[r²SCAN+U] manganese(II) chromate (space group C2/m, monoclinic): calculated min. direct gap = 1.45 eV
[HSE] AsP3Ru (space group Pc, monoclinic): calculated min. direct gap = 1.48 eV
[HSE] CsN3O4S2 (space group P2_1/c, monoclinic): calculated min. direct gap = 4.03 eV, calculated E_gap with SO coupling = 3.97 eV
[HSE] ordered Hg0.5Cd0.5Se (space group P-4m2, tetragonal): calculated min. direct gap = 0.63 eV
[HSE] Li3BiO3 (space group P-1): calculated min. direct gap = 3.52 eV, calculated E_gap with SO coupling = 3.40 eV, calculated Eg^dir (with SOC) = 3.49 eV
[HSE] DyFMoO4 (space group P2_1/c, monoclinic) (remark: 4f levels left out): calculated min. direct gap = 5.39 eV
[r²SCAN+rVV10] CuK3P2S7 (space group P2_1/c, monoclinic): calculated min. direct gap = 2.56 eV
[HSE] At4CsRb2Tl (space group Pmm2, orthorhombic): calculated min. direct gap = 3.20 eV
[HSE] Li2MgTe4U (space group P2/m, monoclinic): calculated min. direct gap = 1.64 eV
[CAM-B3LYP] MgS (space group F-43m), on the r2SCAN structure: calculated min. direct gap = 7.42 eV
[B3LYP] thorium oxide (space group Fm-3m, cubic): calculated min. direct gap = 6.54 eV; vs measured: band gap = 5.4 eV (fluorite (cubic), single crystal, spectroscopic ellipsometry)
[rVV10] orthorhombic calcium silicon nitride: calculated min. direct gap = 3.37 eV; vs measured: optical gap = 4.16 eV (orthorhombic, powder, diffuse reflection spectrum)